Crystal; Space group; Case; expt.; Theory; Remark; Result
silver mercuric iodide; No. 111; -; Ag2HgI4 (I-4): band gap 2.45 eV (nanostructure, diffuse reflectance); HSE; -; computed smallest direct gap 2.071 eV
C7H2AgI3O2; No. 14; -; -; r²SCAN+rVV10; -; K0 16 GPa
CaF6Mn2; No. 139; -; -; r²SCAN+U; -; K0 106 GPa
Ga2MoRh3; No. 123; -; -; r²SCAN; -; "absorption cross section per unit volume of a small sphere in water from 400 to 700 nm 11 μm²/μm³; absorption cross section per unit volume of a small sphere in water from 700 to 1350 nm 3.7 μm²/μm³"
ruthenium tetracarbonyl; No. 72; N_{O} center, 8j position, fractional coordinates 0.09, 0.4, 0, at the defect's most favourable allowed chemical potentials; -; r²SCAN+rVV10 with HSE06 band edges; further charges may be stable; E_form (EF at midgap) 1.20 eV
BaSm2ZnO5; Pnma; -; -; r²SCAN; -; cv at 298 K 0.327 J/(g K)
TiTc(100) grown on BiF3(010); -; -; -; r²SCAN+rVV10; -; "minimum interfacial distance 1.95 Å; interfacial dipole shift -1.80 eV"
α-calcium tetrahydroborate; No. 70; holes; -; HSE06 with spin–orbit coupling; -; "Seebeck coefficient (1e+18 cm⁻³ doping, 600 K) 722 μV/K; Seebeck coefficient (1e+19 cm⁻³ doping, 600 K) 524 μV/K; Seebeck coefficient (1e+20 cm⁻³ doping, 600 K) 329 μV/K; Seebeck coefficient (1e+21 cm⁻³ doping, 600 K) 154 μV/K"